r2SCAN+U gives La3MnO6 [Cmc21] a calculated least direct gap of 0.99 eV. r2SCAN meta-GGA gives Ca2Mn2ZnAs2O2 [I4/mmm] a calculated least direct gap of 0.94 eV. HSE06 hybrid DFT predicts that triclinic C15H9Cl2NO3 [P-1] has a calculated least direct gap of 2.90 eV and a calculated band gap with spin-orbit coupling of 2.71 eV. HSE06 hybrid DFT gives Cu2CdGeS4 [I-42m] a calculated least direct gap of 1.63 eV and a calculated band gap with spin-orbit coupling of 1.63 eV. When Cu2CdGeS4 (orthorhombic, Pmn21) is measured, the band gap is 2.05 eV. GW (G0W0 from r2SCAN) predicts that monoclinic HoP5 [P2_1/m] (remark: 4f levels left out) has a calculated least direct gap of 1.35 eV, a quasiparticle weight at valence top of 0.76 and a quasiparticle weight at conduction bottom of 0.78. GW (G0W0 from r2SCAN) predicts that cubic SiAs4Se8 [F-43m] has a calculated least direct gap of 1.73 eV, a quasiparticle weight at valence top of 0.75, a quasiparticle weight at conduction bottom of 0.77, a calculated band gap with spin-orbit coupling of 1.06 eV and a calculated least direct gap with spin-orbit coupling of 1.68 eV. HSE06 hybrid DFT gives trigonal CsFeMo2O8 [P-3] a calculated least direct gap of 3.98 eV. DD-r2SCANH with spin-orbit coupling predicts that orthorhombic Bi2ZnB2O7 [Pba2] (r²SCAN-relaxed geometry) has a calculated least direct gap of 4.52 eV. HSE06 hybrid DFT predicts that monoclinic CaNbO4 [P2_1/c] has a calculated least direct gap of 3.87 eV. r2SCAN meta-GGA gives orthorhombic Ba2NiH6 [Cmce] a calculated least direct gap of 1.30 eV. HSE06 hybrid DFT gives orthorhombic NiScO(BO3) [Pmc2_1] a calculated least direct gap of 4.63 eV. r2SCAN meta-GGA gives triclinic ordered Hf0.25Ti0.75O2 [P-1] a calculated least direct gap of 2.99 eV and a calculated band gap with spin-orbit coupling of 2.87 eV. HSE06 hybrid DFT predicts that hexagonal TlV3O6(SeO3)2 [P6_3] has a calculated least direct gap of 4.01 eV, a calculated band gap with spin-orbit coupling of 3.93 eV and a calculated least direct gap with spin-orbit coupling of 4.01 eV. r2SCAN+rVV10 predicts that monoclinic Cs2YUSe4 [P2/m] has a calculated least direct gap of 0.06 eV. HSE06 hybrid DFT predicts that monoclinic BaYAuSe3 [P2_1/m] has a calculated least direct gap of 1.26 eV, a calculated band gap with spin-orbit coupling of 1.17 eV and a calculated least direct gap with spin-orbit coupling of 1.22 eV. PBE0 gives tetragonal ThOS [P4/nmm] (r²SCAN-relaxed geometry) a calculated least direct gap of 2.74 eV. When it is measured, the band gap is 2.22 eV (single crystal, single-crystal optical absorption). r2SCANh gives rhombohedral NaInO2 [R-3m] (r²SCAN-relaxed geometry) a calculated least direct gap of 3.55 eV. When NaInO2 (R-3m) is measured, the optical gap is 3.85 eV (from a Tauc plot, at an unstated temperature, by diffuse reflectance, on a powder). r2SCAN meta-GGA gives rhombohedral MnPSe3 [R-3] a calculated least direct gap of 1.71 eV. Measurements on it find a band gap of 2.27 eV (rhombohedral van der Waals layered, optical absorption). HSE06 hybrid DFT predicts that tetragonal ordered Cs0.5Li0.5Au [I-42d] has a calculated least direct gap of 2.07 eV and a calculated band gap with spin-orbit coupling of 1.77 eV. r2SCAN meta-GGA gives monoclinic RbTbP4O12 [P2_1/c] (remark: 4f levels left out) a calculated least direct gap of 6.43 eV. HSE06 hybrid DFT gives monoclinic Ca2P2Se6 [P2_1/c] a calculated least direct gap of 3.21 eV and a calculated band gap with spin-orbit coupling of 3.16 eV. r2SCAN+U predicts that tetragonal CrRhSbO6 [P4_2nm] has a calculated least direct gap of 0.23 eV. HSE06 hybrid DFT predicts that monoclinic K2NbBr4Cl2 [C2/m] has a calculated least direct gap of 1.65 eV. HSE06 hybrid DFT predicts that triclinic AgFeV2O7 [P-1] has a calculated least direct gap of 2.71 eV.